Computed values

r²SCAN predicts that tetragonal intermetallic V₅Cr₄Zn (space group P4/mmm) has a V 3d partial density of states at the Fermi level per eV per V atom of 0.95, a Cr 3d partial density of states at the Fermi level per eV per Cr atom of 0.54 and a Zn 3d partial density of states at the Fermi level per eV per Zn atom of 0.020.
r²SCAN predicts that cubic CrPS (space group P2₁3) has an electric field gradient V_zz at Cr of -0.24 ×10²¹ V/m², an EFG asymmetry parameter η at the Cr site of 0.00, a size of the Cr NMR quadrupolar coupling C_Q of 0.867 MHz, a highest-frequency Cr NQR line of 0.434 MHz, an electric field gradient V_zz at P of 13.8 ×10²¹ V/m² and an EFG asymmetry parameter η at the P site of 0.00.
r²SCAN gives monoclinic TlKTeSe₄ (space group Cm) (under biaxial strain of +2.4% in the (001) plane, other dimensions fixed) (remark: doubtful) an average ε_∞ of 8.994 and a zero-frequency electronic refractive index (directional average) of 2.999.
r2SCAN+DMFT at 600 K with a fixed double counting, paramagnetic, with an assumed rate for phonons gives antiperovskite CuCo₃N a ρ(T = 600 K) calculated within DMFT of 61.5 μΩ·cm.
r2SCAN with HSE06's shift predicts that Ga–Ge–S glass (16 at.% Ga, 50 at.% Ge and 34 at.% S) (remark: a learned potential made the glass) has a n (λ = 1550 nm) of 3.807.
MACE-MPA-0 (machine-learned potential) predicts that hexagonal intermetallic Zr₆PtAl₂ (space group P6̄2m) has an elastic tensor component C44 of 56.81 GPa, a Poisson's ratio ν_H in the Hill approximation of 0.333, a longitudinal sound speed in the polycrystalline material of 4.926 km s⁻¹, a polycrystalline shear wave velocity of 2.463 km s⁻¹ and a θ_D from the mean sound velocity of 299.4 K.
r2SCAN with spin–orbit coupling predicts that free carriers (electrons) in monoclinic yttrium silver magnesium telluride YAgMgTe₃ (space group P2₁/m) (remark: The undoped crystal's own electrons and holes change the coefficient by 10 μV/K or more up to 10¹⁹ per cm³ at 900 K, and the second set's often at heavier doping and lower temperature too. Those values hang on the gap, and on giving electrons and holes the same relaxation time. r2SCAN usually makes a gap too narrow. HSE06 gives these bands a gap of 0.89 eV) has a maximum S²σ/τ at room temperature of 4.6 ×10¹⁰ W/(m K² s), a maximum S²σ/τ at 600 K of 11 ×10¹⁰ W/(m K² s) and a maximum S²σ/τ at 900 K of 16 ×10¹⁰ W/(m K² s).
r²SCAN gives orthorhombic lanthanum aluminum silicide La₆AlSi₂ (space group Immm) a CIE L* of 80, a CIELAB a* of -1, a CIE 1976 b* coordinate of 2 and a chroma (C*_ab) of 2.
r²SCAN gives orthorhombic manganese cobalt antimonide Mn₂CoSb (space group Imm2) a Mn 3d partial density of states at the Fermi level per eV per Mn atom of 0.47, a Co 3d partial density of states at the Fermi level per eV per Co atom of 0.74, a Sb 5s partial density of states at the Fermi level per eV per Sb atom of 0.081 and a Sb 5p partial density of states at the Fermi level per eV per Sb atom of 0.14.
r²SCAN gives orthorhombic gold tin iridium sulfide AuSnIrS₃ (space group Cmcm) an interband part of Im ε(ω) at a photon energy of 3 eV of 11 and an interband part of Im ε(ω) at a photon energy of 5 eV of 8.7.
r²SCAN predicts that tetragonal intermetallic TiPd₄Zn₂Sn (space group P4/mmm) has a nearest-neighbour bond length d(Pd–Zn) of 2.68 Å, a nearest-neighbour bond length d(Ti–Pd) of 2.68 Å and a nearest-neighbour bond length d(Pd–Sn) of 2.74 Å.
r²SCAN gives triclinic Bi₃B₇O₁₂ (space group P1̄) a convex hull distance ΔE_hull of 89 meV atom⁻¹, a cohesive energy per atom of 5.95 eV/atom, a density ρ of 5.22 g/cm3 and a formation energy E_f calculated with spin–orbit coupling (SOC) of -2.107 eV/atom.
r2SCAN+U+rVV10 gives orthorhombic sodium manganese vanadium oxide NaMnVO₄ (space group Pnma) a cell volume per atom of 12.2 Å3/atom. In the lab, NaMnVO4 (Pnma) shows a volume of 12.49 Å³/atom (293 K, diffraction).
r²SCAN predicts that HfYOx glass (Hf:Y = 55:45) (remark: a learned potential made the glass) has a zero-frequency dielectric constant of 20.130.
AM05 gives hexagonal pentatitanium trisilicide an elastic tensor component C33 of 289 GPa, an elastic tensor component C44 of 101 GPa and an elastic tensor component C66 of 91.5 GPa. In the lab, Ti5Si3 (P63/mcm) shows a C33 of 268 GPa (hexagonal Ti5Si3, 298 K), a C44 of 93 GPa (hexagonal Ti5Si3, 298 K) and a C66 of 89.3 GPa (single crystal, rectangular parallelepiped resonance).
r2SCAN+U gives monoclinic strontium gallium uranium oxide Sr₂GaUO₆ (space group P2₁/c) a convex hull distance ΔE_hull of 9 meV atom⁻¹ and a density ρ of 7.09 g/cm3.
HSE06 predicts that orthorhombic calcium tin selenide CaSnSe₃ (space group Pnma) has a calculated lowest direct bandgap of 0.854 eV.
r2SCAN+rVV10 predicts that rhombohedral calcium hafnium nitride Ca₂HfN₂ (space group R3̄m) has a sliding barrier ΔE_slide of 2.08 meV Å⁻² and a barrier height for layer gliding (at the higher-barrier gap where there are two) of 2.08 meV Å⁻².
PBEsol with spin–orbit coupling gives tetragonal calcium iridium silicide CaIrSi₃ (space group I4mm) a maximum phonon energy of 55 meV.
r²SCAN predicts that cubic beryllium zinc telluride BeZn₃Te₄ (space group P4̄3m) (+1.5% biaxial strain parallel to (111)) has a static dielectric constant ε_0 of 10.3.
PBEsol gives Sc2Mn2CoAl (space group C2/m) an enthalpy of formation of -0.29 eV/atom.
r²SCAN gives hexagonal intermetallic Sc₃PdPtIn₃ (space group P6̄) (remark: metallic, and in good metals electrons carry most of the heat) a B/G ratio of 2.15, a P-wave velocity V_P of 4.40 km s⁻¹, a transverse sound velocity of 2.36 km s⁻¹, a Debye velocity of 2.63 km s⁻¹, a Debye temperature of 287 K and a minimum lattice thermal conductivity of 0.68 W/m·K.
HSE06 predicts that half-Heusler SnAuEr has a S (undoped, τ ∝ 1/DOS, 300 K) of 72 uV/K, a S (undoped, τ ∝ 1/DOS, 600 K) of 37 uV/K and a S (undoped, τ ∝ 1/DOS, 900 K) of 26 uV/K.
r2SCAN+U gives cubic strontium iron indium oxide Sr₄Fe₃InO₁₂ (space group Im3̄m) a Fe atomic magnetic moment μ(Fe) of 3.25 Bohr magnetons.
HSE06 gives cubic rubidium potassium zinc telluride RbKZnTe (space group F4̄3m) a cell volume per atom of 38.2 Å3/atom.
r²SCAN predicts that monoclinic intermetallic W₂ReRh₃ (space group P2₁/m) has an rms Fermi velocity of 5.33 10⁵ m/s.
HSE06 gives O vacancy in KNaLaNbO5 (space group P4/nmm) (site 8j at 0.02 0.02 0.68) (remark: further charges may be stable) a (+1/+2) level relative to the valence band maximum of 3.61 eV, a (+1/+2) level's depth below the conduction band minimum of 1.46 eV, a (0/+1) level relative to the valence band maximum of 3.95 eV and a (0/+1) level's depth below the conduction band minimum of 1.12 eV.
r2SCAN+rVV10 gives a cubic BaZrO₃ (100)/orthorhombic PbZrO₃ (001) junction a work of separation (WoS) of 2.69 J/m^2, a shortest interatomic distance across the interface of 2.10 Å and a dipole-induced potential shift at the interface of -1.69 eV.
r2SCAN+rVV10 predicts that monoclinic K₆Br₃Cl₂F (space group C2/m) has an electron effective mass at 3° from c* of 0.43 mₑ and an electron effective mass perpendicular to that direction of 0.44 mₑ.
r2SCAN with the coupling to phonons predicts that monoclinic Nb₆C₅N (space group C2/m) has an electronic heat capacity coefficient γ_el (r2SCAN functional) of 20.75 mJ/(mol K²).
LDA gives trigonal PbH₂S₂ (space group P3̄m1) a K_0 of 23 GPa.
r²SCAN gives tetragonal MgBeGe₂As₄ (space group I4̄2m) a cell volume per atom of 22.1 Å3/atom.